First-principles data

Compound & Space group & Case & experiment & Method & Remark & Result \\
\hline
tetragonal IrNdP & I4_1md, #109 & - & - & r2SCAN & 4f levels left out & distance to the convex hull 50 meV per atom; D(E_F) 0.55 per eV per atom; bare electronic specific heat coefficient γ 3.87 mJ/(mol K²); density ρ 10.23 g/cc; E_form (SOC) -1.294 eV/atom \\
monoclinic Np2AgI8 & C2/m, #12 & - & - & r2SCAN+rVV10 & - & E_coh 3.30 eV/atom; D(E_F) 0.33 per eV per atom; bare electronic specific heat coefficient γ 8.6 mJ/(mol K²); density ρ 6.46 g/cc; E_form (SOC) -1.010 eV/atom \\
hexagonal HgRb6S4 & P6_3mc, #186 & - & - & r2SCAN+rVV10 & - & lattice vibrational entropy at 50 K 101 J/(mol K); lattice vibrational entropy at 100 K 228 J/(mol K); lattice vibrational entropy at 200 K 395 J/(mol K); lattice vibrational entropy at 298 K 499 J/(mol K); lattice vibrational entropy at 600 K 689 J/(mol K); lattice vibrational entropy at 1000 K 828 J/(mol K) \\
EuCr2(P2O7)2 & P-1 & - & - & r2SCAN+U & - & distance to the convex hull 0.0 meV per atom; D(E_F) 0.23 per eV per atom; bare electronic specific heat coefficient γ 11.1 mJ/(mol K²); density ρ 4.01 g/cc \\
tetragonal SnIn2Pt9 & P4/mmm, #123 & - & - & r2SCAN & - & distance to the convex hull 2 meV per atom; E_coh 5.36 eV/atom; D(E_F) 0.65 per eV per atom; bare electronic specific heat coefficient γ 18.2 mJ/(mol K²); density ρ 17.97 g/cc; E_form (SOC) -0.395 eV/atom \\
amorphous Zr41Ca27Hf23Cu9 alloy & - & - & - & r2SCAN & a learned potential made the glass; the alloy has partly unmixed & total DOS at the Fermi level 1 per eV per atom; bare band specific-heat coefficient γ_b 2.9 ×10⁻⁴ k_B/K per atom \\
tetragonal MgLa2Sb4 & P-4m2, #115 & - & - & r2SCAN+rVV10 & - & distance to the convex hull 30 meV per atom; E_coh 4.05 eV/atom; D(E_F) 0.22 per eV per atom; bare electronic specific heat coefficient γ 3.64 mJ/(mol K²); density ρ 6.13 g/cc; E_form (SOC) -0.993 eV/atom \\
amorphous 14.9Nb2O5·18.4PbO·66.7TeO2 & - & - & - & r2SCAN+rVV10 & a learned potential made the glass & vibrational contribution to the entropy at 300 K 2.95 k_B per atom; zero point energy E_ZP 61.7 meV per atom \\
orthorhombic CdMg2SeS2 & Cmc2_1, #36 & - & - & r2SCAN+rVV10 & - & lattice vibrational entropy at 50 K 24.6 J/(mol K); lattice vibrational entropy at 100 K 64.8 J/(mol K); lattice vibrational entropy at 200 K 135.6 J/(mol K); lattice vibrational entropy at 298 K 186.6 J/(mol K); lattice vibrational entropy at 600 K 285.6 J/(mol K); lattice vibrational entropy at 1000 K 361.2 J/(mol K) \\
tetragonal rutile tin dioxide (SnO2) & - & - & standard entropy 49 J/(mol K) (298 K), highest zone-centre phonon 779.2 cm⁻¹ (rutile, powder, Raman) & r2SCAN, harmonic & - & vibrational entropy S_vib at 298 K (r2SCAN) 52.8 J/(mol K); largest vibrational wavenumber at the Brillouin-zone centre (r2SCAN, LO shift omitted) 764 1/cm; frequency of the leading phonon instability in r²SCAN (negative, 0 if no mode is unstable) 0 1/cm; minimum optical phonon frequency at q = 0 (r2SCAN, imaginary given as negative) 119 1/cm; average phonon frequency (r2SCAN) 385 1/cm; E_ZPE (r2SCAN) 71.6 meV per atom \\
hexagonal Sn2In3RhSc3(10-10) & P-62m, #189 & 6.3 Å film & - & PBEsol+DMFT & - & Sommerfeld constant 18.558 mJ/(mol K²) \\
tetragonal AuMoZr2 & P4/mmm, #123 & +1.5% shear strain between [100] and [001] & - & PBEsol+DMFT & - & Sommerfeld constant 7.136 mJ/(mol K²) \\
orthorhombic AuY2Si3 & Fmmm, #69 & - & - & r2SCAN & - & distance to the convex hull 0.0 meV per atom; E_coh 5.12 eV/atom; D(E_F) 0.32 per eV per atom; bare electronic specific heat coefficient γ 4.50 mJ/(mol K²); density ρ 6.41 g/cc; E_form (SOC) -0.864 eV/atom \\
tetragonal Zn3Cu12Si & P4/mmm, #123 & - & - & r2SCAN & - & distance to the convex hull 9 meV per atom; E_coh 3.56 eV/atom; D(E_F) 0.29 per eV per atom; bare electronic specific heat coefficient γ 10.9 mJ/(mol K²); density ρ 8.66 g/cc \\
Ni2AuSn2 & P3m1 & at 3 GPa & - & PBEsol+DMFT & - & Sommerfeld constant 5.535 mJ/(mol K²) \\
tetragonal CoFeTi2 & P4/mmm, #123 & - & - & PBEsol+DMFT & - & Sommerfeld constant 12.948 mJ/(mol K²) \\
trirutile magnesium bismuthate (Bi2MgO6) & - & - & - & r2SCAN & - & lattice vibrational entropy at 50 K 12.6 J/(mol K); lattice vibrational entropy at 100 K 45.9 J/(mol K); lattice vibrational entropy at 200 K 117.9 J/(mol K); lattice vibrational entropy at 298 K 180.9 J/(mol K); lattice vibrational entropy at 600 K 316.8 J/(mol K); lattice vibrational entropy at 1000 K 426.6 J/(mol K) \\
211 MAX phase vanadium aluminum carbide (V2AlC) & - & - & Sommerfeld coefficient 9.08 mJ/(mol K²) (MAX phase, low-temperature heat capacity) & PBEsol+DMFT & - & Sommerfeld constant 7.200 mJ/(mol K²) \\
hexagonal CuTi6Se2 & P-62m, #189 & - & - & r2SCAN & - & distance to the convex hull 26 meV per atom; E_coh 4.75 eV/atom; D(E_F) 0.54 per eV per atom; bare electronic specific heat coefficient γ 11.52 mJ/(mol K²); density ρ 5.96 g/cc \\
trigonal MnCa2F6 & P-3m1, #164 & - & - & harmonic phonons (r2SCAN+U, with PBEsol+U's Born charges) & - & lowest phonon frequency ω_min in r2SCAN+U (negative if imaginary, otherwise set to 0) 0 1/cm; maximum phonon frequency ω_max calculated with r²SCAN+U 466 1/cm; average phonon frequency (r2SCAN+U) 252 1/cm; r2SCAN+U top-to-bottom frequency ratio of the first phonon gap (1 if gapless) 1; zero-point energy (r2SCAN+U) 46.8 meV per atom; r2SCAN+U vibrational entropy S_vib at 298 K 216.0 J/(mol K) \\
cubic ZnBa2TeO6 & Fm-3m, #225 & - & - & PET-OMAD-S (machine-learned potential) & - & lowest ω_opt(Γ) (< 0 if imaginary) 78.68 1/cm; isotropically averaged linear thermal expansion coefficient (TEC) at 300 K 13.76 ×10⁻⁶ K⁻¹; mean Gruneisen parameter ⟨γ⟩ (300 K) 2.042; C_P(T = 300 K) 215.4 J/(mol K); entropy (298.15 K) 256.4 J/(mol K) \\
orthorhombic IrCa2Sr & Pnma, #62 & - & - & r2SCAN & - & distance to the convex hull 35 meV per atom; E_coh 3.53 eV/atom; D(E_F) 0.55 per eV per atom; bare electronic specific heat coefficient γ 5.24 mJ/(mol K²); density ρ 4.92 g/cc; E_form (SOC) -0.235 eV/atom \\
Zr6NiIn2 & P-62m & - & - & PBEsol+DMFT & - & Sommerfeld constant 28.998 mJ/(mol K²) \\
KAg3F6 & Cmmm & - & - & r2SCAN & - & distance to the convex hull 22 meV per atom; E_coh 3.11 eV/atom; D(E_F) 0.14 per eV per atom; bare electronic specific heat coefficient γ 3.4 mJ/(mol K²); density ρ 4.78 g/cc \\
monoclinic TaHf2Se6 & C2/m, #12 & - & - & r2SCAN+rVV10 & - & distance to the convex hull 45 meV per atom; E_coh 5.51 eV/atom; D(E_F) 0.29 per eV per atom; bare electronic specific heat coefficient γ 6.21 mJ/(mol K²); density ρ 7.60 g/cc; E_form (SOC) -1.297 eV/atom \\
monoclinic InSrF5 & C2/c, #15 & - & - & r2SCAN & - & molar heat capacity at constant volume at 50 K 27.3 J/(mol K); molar heat capacity at constant volume at 100 K 74.9 J/(mol K); molar heat capacity at constant volume at 200 K 130.9 J/(mol K); molar heat capacity at constant volume at 298 K 151.9 J/(mol K); molar heat capacity at constant volume at 600 K 168.7 J/(mol K); molar heat capacity at constant volume at 1000 K 172.2 J/(mol K) \\
Gd2TiO5 & Pnma & - & - & r2SCAN & - & lattice vibrational entropy at 50 K 11.2 J/(mol K); lattice vibrational entropy at 100 K 41.6 J/(mol K); lattice vibrational entropy at 200 K 108.8 J/(mol K); lattice vibrational entropy at 298 K 164.8 J/(mol K); lattice vibrational entropy at 600 K 286.4 J/(mol K); lattice vibrational entropy at 1000 K 384.0 J/(mol K) \\
beta-copper(II) orthovanadate (Cu3V2O8) & - & - & - & r2SCAN & - & lattice vibrational entropy at 50 K 16 J/(mol K); lattice vibrational entropy at 100 K 64 J/(mol K); lattice vibrational entropy at 200 K 166 J/(mol K); lattice vibrational entropy at 298 K 254 J/(mol K); lattice vibrational entropy at 600 K 443 J/(mol K); lattice vibrational entropy at 1000 K 601 J/(mol K) \\
ZrB & R-3m & - & ZrB (NaCl type, Fm-3m): density 6.5 g/cm³ & r2SCAN & - & distance to the convex hull 35 meV per atom; E_coh 6.70 eV/atom; D(E_F) 0.30 per eV per atom; bare electronic specific heat coefficient γ 1.42 mJ/(mol K²); density ρ 6.09 g/cc \\
wurtzite MgS & P63mc & started as wurtzite & MgS (Fm-3m): heat capacity 45.6 J/(mol K) (298 K), standard entropy 50.33 J/(mol K) (298.15 K); MgS (cubic, Fm-3m): linear thermal expansion coefficient 14.6 10⁻⁶/K & r2SCAN & - & lowest ω_opt(Γ) (< 0 if imaginary) 92.87 1/cm; isotropically averaged linear thermal expansion coefficient (TEC) at 300 K 4.869 ×10⁻⁶ K⁻¹; mean Gruneisen parameter ⟨γ⟩ (300 K) 0.553; C_P(T = 300 K) 43.72 J/(mol K); entropy (298.15 K) 50.16 J/(mol K) \\
tetragonal NbTiLa2Ge2 & P-4m2, #115 & +1% biaxial strain in the (001) plane & - & PBEsol+DMFT & - & Sommerfeld constant 18.498 mJ/(mol K²) \\
TiVO4 & Cm & - & - & r2SCAN+U & - & lattice vibrational entropy at 50 K 3.0 J/(mol K); lattice vibrational entropy at 100 K 17.4 J/(mol K); lattice vibrational entropy at 200 K 58.2 J/(mol K); lattice vibrational entropy at 298 K 96.6 J/(mol K); lattice vibrational entropy at 600 K 184.2 J/(mol K); lattice vibrational entropy at 1000 K 256.2 J/(mol K) \\